First-principles data

HfZr2 (space group P6/mmm) by DFT-r2SCAN → volume 23 Å³/atom
LaTaON<sub>2</sub> (space group I2<sub>1</sub>2<sub>1</sub>2<sub>1</sub>) by DFT-r2SCAN → density 9.11 g/cm³, energy above competing phases 25 meV/atom, cohesive energy 7.09 eV/atom
rhombohedral BaTiO<sub>3</sub> (space group R3m), at 2.5 GPa by DFT-PBEsol (remark: without LO-TO splitting) → highest zone-center phonon frequency 509 cm-1; vs experiment: BaTiO3 (R3m) at ambient pressure: highest zone-centre phonon 522 cm⁻¹ (single crystal, Raman scattering)
PtCuBe2 (space group P4/mmm) by r2SCAN with the coupling to phonons → Sommerfeld coefficient γ in r2SCAN 4.41 mJ/(mol K²)
Mg<sub>5</sub>Sb<sub>2</sub>Te<sub>2</sub> (space group F-43m) by DFT-r2SCAN → net magnetic moment 0.0 μB/atom
alpha-TiO (space group C2/m) by DFT-r2SCAN → bulk modulus 213 GPa
LaNi<sub>2</sub>Rh<sub>3</sub>H<sub>6</sub> (space group P3m1) by DFT-r2SCAN → density 8.35 g/cm³, cohesive energy 3.92 eV/atom, states at Fermi level 0.35 per eV per atom
perovskite KZnF<sub>3</sub> (space group Pm-3m) by DFT-PBEsol → shear modulus (Hill average) 36.62 GPa, Young's modulus (Hill average) 95.38 GPa, elastic constant C11 138.0 GPa, elastic constant C12 51.63 GPa, elastic constant C44 32.79 GPa; vs experiment: shear modulus 39.2 GPa (perovskite, 295 K, Hill average of measured single-crystal constants, ultrasonic pulse), C11 134.5 GPa, C12 52.7 GPa, C44 38.1 GPa
B2 TiOs (space group Pm-3m) by PET-OMAD-S (machine-learned potential) → shear modulus (Hill average) 119.2 GPa, Young's modulus (Hill average) 305.8 GPa, elastic constant C11 406.5 GPa, elastic constant C12 147.6 GPa, elastic constant C44 112.9 GPa, Poisson's ratio (Hill average) 0.282
Mg3AuGa5 (space group P-62m) by r2SCAN, from the optical spectrum → plasma energy of the free electrons 6.44 eV
CoRh<sub>4</sub>Al<sub>5</sub> (space group P4/m) by DFT-PBE → volume 13 Å³/atom
BaPb<sub>2</sub>Cl<sub>6</sub> (space group P3) by r2SCAN+rVV10 → formation energy -2.0 eV/atom
AgCrSe<sub>2</sub> (space group R3m) by r2SCAN+rVV10 → density 6.33 g/cm³, energy above competing phases 1 meV/atom, cohesive energy 3.65 eV/atom
Y2GeCl2 (space group R-3m) by DFT-HSE06 → theoretical least direct gap 1.03 eV
Ga<sub>3</sub>Al (space group Cm) by DFT-r2SCAN → phonon-limited resistivity at 300 K along the best direction 8.26 μΩ cm, ratio of the highest to the lowest resistivity by direction 8.05, phonon-limited resistivity at 77 K by Ziman's formula in r2SCAN 2.78 μΩ cm, rise of the phonon-limited resistivity with temperature at 300 K in r2SCAN 0.36 % per K, Drude lifetime of the electrons at 300 K in r2SCAN 14.4 fs, plasma energy in r2SCAN 4.55 eV
CrOBr (space group Pmmn) by r2SCAN+U+rVV10 → density-of-states mass of the electrons 1.60 mₑ, electrons' least distance to the next band, among the states near their edge 0.25 eV, electron mass in the lightest direction 1.06 mₑ, electron mass in the heaviest direction 2.98 mₑ, electrons' distance to the next band at their edge 0.53 eV, density-of-states mass of the holes 0.92 mₑ